r²SCAN+rVV10 shifted to the HSE06 gap predicts that In3TeCl7 [Cm] has a refractive index for 589 nm light polarised at an angle of 12° to the a-axis of 2.10, a principal refractive index at 589 nm (axis inclined 34° to c) of 2.12 and a n (E ∥ b, λ = 589 nm) of 2.12. r²SCAN shifted to the HSE06 gap predicts that InGaS2 [I4/mcm] has a refractive index perpendicular to the c axis at 589 nm of 3.11 and a c-axis refractive index at 589 nm of 3.01. r²SCAN shifted to the HSE06 gap predicts that triclinic BaSc2(P2O7)2 [P-1] has a principal refractive index at 589 nm (axis inclined 37° to c) of 1.61, a RI at 589 nm (vibration direction 37° from b) of 1.63 and a refractive index for 589 nm light polarised at an angle of 44° to the a-axis of 1.64. r²SCAN shifted to the HSE06 gap predicts that rhombohedral Cu3TaSe3S [R3m] has a refractive index perpendicular to the c axis at 589 nm of 2.80 and a c-axis refractive index at 589 nm of 2.76. r²SCAN+rVV10 shifted to the HSE06 gap gives C3H5N5O [P21/c] a principal refractive index at 589 nm (axis inclined 49° to c) of 1.47, a refractive index for 589 nm light polarised at an angle of 32° to the a-axis of 1.78 and a n (E ∥ b, λ = 589 nm) of 2.04. r²SCAN+U shifted to the HSE06 gap gives BaUO3 [Imma] a refractive index n along [100] at λ = 589 nm of 2.10, a n (E ∥ b, λ = 589 nm) of 2.11 and a c-axis refractive index at 589 nm of 2.10. r²SCAN+rVV10 shifted to the HSE06 gap predicts that Y3GaSe6 [Cmc21] has a refractive index n along [100] at λ = 589 nm of 2.85, a n (E ∥ b, λ = 589 nm) of 2.78 and a c-axis refractive index at 589 nm of 2.85. r²SCAN shifted to the HSE06 gap gives monoclinic NbV2Se4 [C2/m] a RI at 589 nm (vibration direction 57° from b) of 3.07, a principal refractive index at 589 nm (axis inclined 45° to c) of 3.26 and a refractive index for 589 nm light polarised at an angle of 31° to the a-axis of 3.76. r²SCAN+rVV10 shifted to the HSE06 gap predicts that triclinic C6H8N10S2Zn [P-1] has a refractive index for 589 nm light polarised at an angle of 34° to the a-axis of 1.70, a RI at 589 nm (vibration direction 23° from b) of 1.96 and a principal refractive index at 589 nm (axis inclined 25° to c) of 2.00. r²SCAN+rVV10 shifted to the HSE06 gap predicts that monoclinic C6H22N2O6P2 [P21/c] has an index of refraction at 589 nm almost perpendicular to the ab-plane of 1.57, a n (E ∥ b, λ = 589 nm) of 1.58 and a refractive index for 589 nm light polarised at an angle of 4° to the a-axis of 1.59. r²SCAN+rVV10 shifted to the HSE06 gap gives trigonal TlMgInCl6 [P-31c] a refractive index perpendicular to the c axis at 589 nm of 1.83 and a c-axis refractive index at 589 nm of 1.84. r²SCAN+rVV10 shifted to the HSE06 gap predicts that LiBr·H2O [Pmma] has a refractive index n along [100] at λ = 589 nm of 1.67, a n (E ∥ b, λ = 589 nm) of 1.73 and a c-axis refractive index at 589 nm of 1.75. r²SCAN shifted to the HSE06 gap predicts that tetragonal Rb2LaNb2O7Cl [P4/mmm] has a refractive index perpendicular to the c axis at 589 nm of 1.97 and a c-axis refractive index at 589 nm of 2.00. r²SCAN+rVV10 shifted to the HSE06 gap gives monoclinic K2TeSe3 [P21/c] a principal refractive index at 589 nm (axis inclined 27° to c) of 2.34, a n (E ∥ b, λ = 589 nm) of 2.39 and a refractive index for 589 nm light polarised at an angle of 12° to the a-axis of 2.58. r²SCAN+rVV10 shifted to the HSE06 gap predicts that hexagonal Ga2Se3 [P6122] has a refractive index perpendicular to the c axis at 589 nm of 2.91 and a c-axis refractive index at 589 nm of 2.72. When Ga2Se3 (F-43m) is measured, the refractive index is 2.7 (Wemple-DiDomenico fit to the index from reflectance below the gap). r²SCAN+U shifted to the HSE06 gap predicts that AcCrGeO6 [P-31c] has a refractive index perpendicular to the c axis at 589 nm of 2.44 and a c-axis refractive index at 589 nm of 2.40. r²SCAN shifted to the HSE06 gap gives rhombohedral Gd2MgGeO6 [R-3] a refractive index perpendicular to the c axis at 589 nm of 1.97 and a c-axis refractive index at 589 nm of 1.92. r²SCAN shifted to the HSE06 gap gives Sr2Pb2DyCu3O8 [P4/mmm] a refractive index perpendicular to the c axis at 589 nm of 2.81 and a c-axis refractive index at 589 nm of 2.50. r²SCAN+rVV10 shifted to the HSE06 gap predicts that trigonal KLaCdBr6 [P-31c] has a refractive index perpendicular to the c axis at 589 nm of 1.86 and a c-axis refractive index at 589 nm of 1.83. r²SCAN shifted to the HSE06 gap gives tetragonal BeSe [P42/mnm] a refractive index perpendicular to the c axis at 589 nm of 2.40 and a c-axis refractive index at 589 nm of 2.36. r²SCAN+U shifted to the HSE06 gap predicts that BiCoVO5 [P-1] has a RI at 589 nm (vibration direction 33° from b) of 2.28, a principal refractive index at 589 nm (axis inclined 44° to c) of 2.29 and a refractive index for 589 nm light polarised at an angle of 43° to the a-axis of 2.34. r²SCAN+rVV10 shifted to the HSE06 gap gives triclinic C12H16Cl2N2Si [P-1] a RI at 589 nm (vibration direction 36° from b) of 1.64, a refractive index for 589 nm light polarised at an angle of 46° to the a-axis of 1.87 and a principal refractive index at 589 nm (axis inclined 21° to c) of 1.91. r²SCAN shifted to the HSE06 gap+SOC gives Cs2RbPb2Cl7 [I4/mmm] a refractive index perpendicular to the c axis at 589 nm of 2.13 and a c-axis refractive index at 589 nm of 1.96.